In the gas phase, neodymium (Nd) has a first ionization energy of 5.53 eV as a free atom. What is the first ionization energy of cobalt (Co)? It is 7.88 eV. For iodine (I), the first ionization energy is 10.45 eV. For lanthanum (La), the first ionization energy is 5.58 eV. No has a first ionization energy of 6.63 eV. For technetium (Tc), the first ionization energy is 7.12 eV.